Computed values

Compound	experiment	Functional	Maximum phonon wavenumber [cm⁻¹]	Mean phonon frequency [cm⁻¹]	Debye temperature from the mean phonon frequency [K]	Largest frequency gap in the phonon band structure [cm⁻¹]	Zero-point energy [meV per atom]	c_V(298 K) [J/g·K]
Bi-I	Debye temperature 120 K (compiled low-temperature limit)	r2SCAN+rVV10	122	72	138	19	13.4	0.118